When AlB2-type ScB2 [P6/mmm] (-1.6% biaxial strain in the (10-10) plane) is calculated with DFT-PBEsol, the density of states within about 0.2 eV of the Fermi energy is 0.298 states/eV per atom, the average Fermi velocity is 6.139 10⁵ m/s, the Drude ħω_p (rms average over x, y and z) is 5.741 eV, the directionally averaged resistivity–mean free path product is 9.560 10⁻¹⁶ Ω m², the total energy per atom referenced to zero strain is 8.272 meV atom⁻¹ and the mean in-plane stress σ∥ (positive = tensile) is -8.728 GPa.
When tetragonal MnV₂O₄ [I4₁/a] (u: 7.4, double counting: following, kelvin: 600) is calculated with PBEsol+DMFT at 600 K with U = 7.4 eV, paramagnetic, the theoretical paramagnetic-phase band gap from dynamical mean-field theory is 1.3 eV, the largest long-lived local moment along one axis in paramagnetic DMFT is 4.8 μ_B and the max. local √⟨m_z²⟩ (DMFT) is 4.85 μ_B.
When Mg₃PbSe₄ [P4̄3m] (on the lattice of Mg3HgSe4) is calculated with PBE0@PBE, the theoretical band gap is 2.46 eV.
We ran r2SCAN+rVV10 on CsTlF2 [Fm-3m] and found that its E_f is -2.29 eV/atom.
When lithium carbonate (Li₂CO₃) [C2] is calculated with r2SCAN+rVV10, the compression modulus is 63 GPa. When Li2CO3 (C2/c) is measured, the bulk modulus is 31.5 GPa (powder, high-pressure neutron diffraction).
When lead bromide (PbBr₂) [Cmce] is calculated with DFT-PBE, the cell volume per atom is 42.6 Å^3/atom. Measurements on PbBr2 (Pnma) find a volume of 30.32 Å³/atom (diffraction).
When SrEr₂O₄ [Pnma] is calculated with DFT-HSE06, the cell volume per atom is 14.2 Å^3/atom.
When BaRh₄Sb₁₂ [Im3̄] is calculated with DFT-r2SCAN, the E_f is -0.53 eV/atom.
When Li₂TcO₃ [C2/m] is calculated with r2SCAN linear response, mean field, the T_N^MFA (linear response) is 1431 K.
When InHfS₄Cl [Pmmn] is calculated with DFT-HSE06, the theoretical lowest direct bandgap is 2.01 eV.
When Mg₂LaTaO₆ [R3̄] (-1% biaxial strain in the (0001) plane) is calculated with MACE-MPA-0 (machine-learned potential), the total energy per atom referenced to zero strain is 2.670 meV atom⁻¹ and the mean in-plane stress σ∥ (positive = tensile) is -3.285 GPa.
When HgZn₄Te₅ [Imm2] is calculated with r2SCAN+rVV10, the E_f is -0.45 eV/atom.
When Li₂GeSi [P4/mmm] is calculated with DFT-r2SCAN, the net magnetization is 0.00 μB per atom.
When RhGe₃P₃ [Cm] is calculated with DFT-HSE06, the theoretical band gap is 1.24 eV.
We ran r2SCAN+rVV10 on V₆SeS₁₁ [Pm] and found that its compression modulus is 42 GPa.
When orthorhombic perovskite barium uranate(IV) is calculated with r2SCAN+rVV10, the mass per unit volume is 8.24 g cm⁻³, the formation energy with respect to competing phases is -34 meV atom⁻¹ and the atomisation energy per atom is 6.80 eV/atom. In experiments on BaUO3 (cubic perovskite, Pm-3m), the density is 8.25 g/cm³.